The measured first ionization energy of radium is 5.28 eV. In the gas phase, beryllium has a first ionization energy of 9.32 eV as a free atom.